r²SCAN predicts that D019 Co3Ti has a density of 8.01 g/cc, an energy above the convex hull of competing phases of 97 meV per atom, a crystal binding energy relative to isolated atoms of 4.82 eV/atom and a density of states at the Fermi level of 1.06 per eV per atom.

optPBE-vdW predicts that InZnRbCl6 (P312) (with the lattice vectors of CsZnInCl6) has a polycrystalline shear modulus in the Voigt-Reuss-Hill approximation of 6.18 GPa, a Young's modulus (Voigt–Reuss–Hill average) of 16.12 GPa, an elastic stiffness c11 of 32.64 GPa, an elastic stiffness c12 of 14.92 GPa and an elastic stiffness c13 of 7.22 GPa.

r²SCAN+rVV10 and PBEsol+U gives SnMn2Se4 (Pnma) a maximum polar-mode LO frequency ωLO of 269 cm⁻¹.

r²SCAN+rVV10 gives PuNaRbCl6 (P-31c) a magnetic moment of 0.4 μB per atom.

HSE06 predicts that CdDyFrSe3 (Cmcm) (remark: 4f levels left out) has a calculated minimum direct band gap of 2.96 eV, a calculated band gap including spin-orbit coupling of 2.83 eV and a calculated smallest direct gap including spin–orbit coupling (SOC) of 2.83 eV.

PET-OMAD-S (machine-learned potential) predicts that AlSb (F-43m) has a V/N of 29 Å^3/atom. Measurements on it find a volume of 28.86 Å³/atom (diffraction).

r²SCAN shifted to the HSE06 gap gives V2Sr2O7 (P-1) a refractive index extrapolated to infinite wavelength of 1.96, an electronic contribution to the dielectric constant of 3.85, a n at 589 nm of 2.01, a long-wavelength birefringence of 0.067, a birefringence at 589 nm of 0.075 and a V-number of 27.

PET-OMat-S (machine-learned potential) gives CrMo2W2N5 (P3m1) (+1.5% axial strain in the [0001] direction) a V/N of 10 Å^3/atom.

HSE06 with spin–orbit coupling predicts that holes in VBO4 (I-4) has a (S²σ/τ)_max at room temperature of 28 ×10¹⁰ W/(m K² s), a (S²σ/τ)_max at T = 600 K of 50 ×10¹⁰ W/(m K² s) and a (S²σ/τ)_max at T = 900 K of 59 ×10¹⁰ W/(m K² s).

r²SCAN gives ordered Mg0.75Hg0.25Se (P-43m) (remark: signs depend on the cell's orientation) a second-harmonic generation coefficient d14 of 15.0 pm/V.

DD-RSH-CAM predicts that Na on W's site in 2H-WSe2 (P63/mmc) has a zero-phonon line for hole capture in charge state -2 of 0.97 eV, a relaxation energy for hole capture in charge state -2 of 0.06 eV, a free-to-bound emission peak (radiative hole capture, initial q = -2) of 0.91 eV and an emission linewidth at room temperature for hole capture by the -2 charge state of 0.13 eV.

r²SCAN gives HgNi2Sc2 (Cmmm) an E_f of -0.5 eV/atom.

r²SCAN gives Fe2Ni9Al (P4/mmm) an ε1 at 633 nm of -14 and an imaginary part of the dielectric function at 633 nm of 33.

r²SCAN with HSE06's shift predicts that amorphous Sb39Ge13Se48 (remark: a learned potential made the glass) has a refractive index n at λ = 1550 nm of 3.817.

r²SCAN+rVV10 predicts that ZrSbSe4 (C2/m) has an abs. cross section per particle volume (small sphere in water, 400–700 nm) of 9.9 μm²/μm³ and an abs. cross section per particle volume (small sphere in water, 700–1350 nm) of 5.0 μm²/μm³.

r²SCAN gives ordered Hf2NiAs0.5P0.5 (Pm) a mean atoms-in-molecules (AIM) basin volume for Hf of 14.4 Å³, a mean atoms-in-molecules (AIM) basin volume for Ni of 17.3 Å³, a mean atoms-in-molecules (AIM) basin volume for As of 20.9 Å³ and a mean atoms-in-molecules (AIM) basin volume for P of 19.5 Å³.

r²SCAN+rVV10 gives amorphous Si68Ca20B12 oxynitride with 60% N (remark: a learned potential made the glass) a vL of 7.51 km s⁻¹ and a transverse sound speed cT of 4.26 km s⁻¹.

r²SCAN gives Pt8Y2As (Amm2) an Y-4d N(EF) per eV per Y atom of 0.30, a Pt-5d N(EF) per eV per Pt atom of 0.33, an As-4s N(EF) per eV per As atom of 0.047 and an As-4p N(EF) per eV per As atom of 0.25.

PET-OMAD-S (machine-learned potential) gives Ni4LaMg (F-43m) (biaxially strained by +3% in the (001) plane, cell otherwise fixed) a strain energy of 18.90 meV per atom and a mean in-plane stress σ∥ (positive = tensile) of 6.511 GPa.

r²SCAN predicts that BiAu2Pd3 (P-3m1) has a N(EF) of 0.40 per eV per atom.

r²SCAN predicts that LuRhSn (P-62m) has a V/N of 20 Å^3/atom.

r²SCAN+rVV10 predicts that ZrSeS (P63mc) has an E_hull of 5 meV per atom, a crystal binding energy relative to isolated atoms of 5.60 eV/atom and a density of 4.56 g/cc.

r²SCAN predicts that AlCuAu2 (I-4m2) has a V/N of 15 Å^3/atom.

HSE06 gives RhLiNa2H6 (P-3m1) a calculated minimum direct band gap of 4.21 eV and a calculated band gap including spin-orbit coupling of 3.90 eV.